Simulation summary

We ran r²SCAN on ScRh4CuIn2 [P4/mmm] and found that its ρλ figure of merit along the worst transport axis is 21.9 ×10⁻¹⁶ Ω m².
When Hf3GeN [No. 63] is calculated with the bands' velocities (r2SCAN, with PBEsol's spin-orbit correction), the plasma frequency ω_p (r²SCAN, with any spin-orbit correction) is 3.27 eV.
When NaClO3 [P213] is calculated with r²SCAN, the largest squared electromechanical coupling factor for thickness-shear vibration is 0.0 %, the largest thin-film piezoelectric coefficient e_31,f is 0.01 C/m2 and the energy-harvesting figure of merit FOM_max is 0 GPa.
We ran r²SCAN on Ni6Sn2Si [No. 189] and found that its density of states at the Fermi energy including spin-orbit interaction is 0.26 per eV per atom.
We ran r²SCAN on NaCu3Te2 [No. 166] and found that its α_e is 0.561, its polaron binding energy E_pol (electron) is 8.0 meV, its electron polaron effective mass is 0.12 m_0, its hole Fröhlich coupling constant is 1.75, its binding energy of the hole polaron is 26 meV and its h⁺ polaron eff. mass is 1.9 m_0.
When BaPt(SO4)2 [No. 12] is calculated with r²SCAN (remark: without LO-TO splitting), the ω_max(Γ) is 1258 cm⁻¹.
When Nb4W3Mo2 [No. 164] is calculated with r2SCAN+SOC, the density of states within about 0.2 eV of the Fermi energy is 0.517 states/eV per atom.
We ran r2SCAN+rVV10 on glassy TiO2–Ta2O5–La2O3 (77.3 mol% TiO2, 14.7 mol% Ta2O5, 8 mol% La2O3) (remark: a learned potential made the glass) and found that its high-frequency dielectric constant ε_∞ is 5.04 and its static dielectric constant (electronic + ionic) is 24.9.
We ran r2SCAN+rVV10 with HSE06 band edges on Bi vacancy in AgBiP2S6 [P-1] (remark: further charges may be stable) and found that its transition level ε(-/+) measured from the VBM is 0.46 eV, its transition level ε(-/+) measured down from the CBM is 1.45 eV, its transition level ε(3-/2-) measured from the VBM is 0.78 eV and its transition level ε(3-/2-) measured down from the CBM is 1.13 eV.
We ran r²SCAN on Sc5Ni2Te [I4/mcm] and found that its CIE L* is 73, its a* coordinate in CIELAB color space is 5, its b* is 2 and its chroma (C*_ab) is 5.
When WS2 on ZrS3 is calculated with HSE06 with r2SCAN's spin-orbit shift, the calculated band gap E_g of ZrS3 is 2.01 eV and the calculated band gap E_g of WS2 is 2.04 eV.
We ran r2SCAN+rVV10 on PdN2Se [Cmcm] and found that its absorptive part of the interband relative permittivity at 3 eV is 2.8 and its absorptive part of the interband relative permittivity at 5 eV is 4.2.
We ran r²SCAN on Bi3SbAs2 [No. 36] and found that its formation energy is 0.03 eV atom⁻¹.
When KLiCrO4 [No. 82] ((001) biaxial strain, ε_∥ = +2%, ε_⊥ = 0) is calculated with r²SCAN, the energy relative to the unstrained structure is 2.068 meV atom⁻¹ and the average in-plane stress (σ_xx + σ_yy)/2 (tensile > 0) is 1.224 GPa.
We ran r²SCAN on AgAlO2 [P63/mmc] and found that its lowest q = 0 optical phonon frequency ν_opt (minus sign if imaginary) is 47.62 cm⁻¹, its ε_∞ (isotropic average) is 5.312, its direction-averaged n(0) is 2.305 and its birefringence (n_e − n_o) is -0.099.
We ran HSE06 with spin–orbit coupling on free holes in Cs2H6TeO6Cl2 [No. 14] (remark: The holes are so heavy that they may hop rather than move in bands, which the calculation assumes) and found that its Seebeck coefficient (1e+18 cm⁻³ doping, 300 K) is 766 μV/K, its Seebeck coefficient (1e+19 cm⁻³ doping, 300 K) is 568 μV/K, its Seebeck coefficient (1e+20 cm⁻³ doping, 300 K) is 369 μV/K and its Seebeck coefficient (1e+21 cm⁻³ doping, 300 K) is 168 μV/K.
In experiments on GeI2 (P-3m1), the band gap is 2.59 eV (optical measurement). We ran HISS on CdI2-type germanium(II) iodide and found that its calculated minimum direct band gap is 2.885 eV.
When Y5PTe4 [No. 139] is calculated with r2SCAN+rVV10, the absorptive part of the interband relative permittivity at 3 eV is 4.7 and the absorptive part of the interband relative permittivity at 5 eV is 9.1.
We ran r²SCAN on TiAu4 [No. 12] and found that its formation energy is -0.26 eV atom⁻¹.
When SrZnHf2N4 [No. 63] is calculated with HSE06 with spin–orbit coupling, the intrinsic electrical conductivity divided by the relaxation time at 900 K is 0.00036 ×10¹⁸ per Ω m s.
We ran r²SCAN on Zr2TaFe [No. 99] and found that its R at λ = 450 nm is 55 %, its R at λ = 550 nm is 59 %, its R at λ = 633 nm is 62 % and its R at λ = 650 nm is 62 %.
We ran r2SCAN+rVV10 on the Pt(111) [Fm-3m]/PbO(100) [Pbcm] interface and found that its smallest cross-interface atomic separation is 2.74 Å and its dipole potential step across the interface is 2.15 eV.
We ran r²SCAN on RhAsSe [No. 198] and found that its V/N is 17.7 Å³ per atom.
We ran HSE on magnesium hafnate [No. 148] and found that its formation energy is -3.25 eV atom⁻¹.
We ran r²SCAN on Ni5CuAl2 [I4/mmm] and found that its CIE L* is 84, its a* coordinate in CIELAB color space is -1, its b* is 7 and its chroma (C*_ab) is 7.
We ran HSE on CaCu4Sb2 [No. 166] and found that its calculated band gap E_g is 0.00 eV.
We ran r²SCAN on Ca2Zn3GaAl4 [No. 115] and found that its absorptive part of the interband relative permittivity at 3 eV is 23 and its absorptive part of the interband relative permittivity at 5 eV is 5.1.
When Ta2WB2 [P4/mbm] is calculated with r²SCAN, the B_0 is 306 GPa.
We ran r2SCAN+rVV10 on the GeO2(10-10) [P3121]/Ag(111) [Fm-3m] interface (remark: an idealized interface; this method failed its lab check) and found that its relaxed-ion inverse interface capacitance is -0.8 m²/F and its static EOT adder with relaxed ions is -0.3 Å.
When Hf2MnCo [No. 225] is calculated with r²SCAN, the shear modulus is 86.5 GPa, the tensile modulus is 221 GPa, the lateral contraction ratio ν is 0.27, the density is 12.6 g/cm3, the bulk modulus −V(∂P/∂V) is 163 GPa and the elastic anisotropy (universal index) is 0.19.
We ran HISS on TaMoRuCo4Rh [No. 38] (-1.5% uniaxial deformation along [100]) and found that its calculated band gap E_g is 0.00 eV.
When LiScO2 [I41/amd] is calculated with r²SCAN, the density is 3.44 g/cm3, the decomposition energy ΔE_d (compound minus competing phases) is -68 meV atom⁻¹ and the cohesion energy is 6.06 eV atom⁻¹.